Calculated properties

| Formula | Symmetry | Case | Theory | Remark | Result | experiment |
|---|---|---|---|---|---|---|
| HoNiAl₂ | Cmcm, no. 63 | - | r²SCAN | - | bulk modulus B_0 101 GPa | - |
| (011̄2) Sr₃MoO₆ surface | R3̄, no. 148 | terminated by Sr over 2 O and Sr | r²SCAN | - | surface energy per unit area 0.9 J m-2 | - |
| AlTi₇N₈ | Fm3̄m, no. 225 | - | r²SCAN | - | bulk modulus B_0 293 GPa | - |
| Ba2WO5 | Pnma | +1.5% biaxial strain in the (001) plane | HSE | - | computed E_g (direct) 4.377 eV; E_strain 2.371 meV/atom; mean in-plane stress σ_∥ (positive = tensile) 1.843 GPa | unstrained Ba2WO5 (Pnma): band gap = 3.9 eV (powder, UV-vis diffuse reflectance) |
| Ni₃Ga | Pm3̄m, no. 221 | - | GGA-PBEsol | - | V/N 11 A^3/atom | - |
| Ag₆VF₁₂ | R3̄, no. 148 | - | r²SCAN | the magnetic order is undecided | magnetization M 0.1 μ_B/atom | - |
| Au(111) (Fm3̄m)/BaSiN₂(010) (Cmce) contact | - | - | r2SCAN+rVV10 with HSE06 band edges | this method failed a lab check: a barrier's change between two metals on one substrate | φ_Bn 3.71 eV; φ_Bp 0.43 eV | - |
| YSiTe₃ | P3̄1m, no. 162 | 2D slab, 1 layer thick | rVV10 | - | energy of cleavage 0.3 J m-2 | - |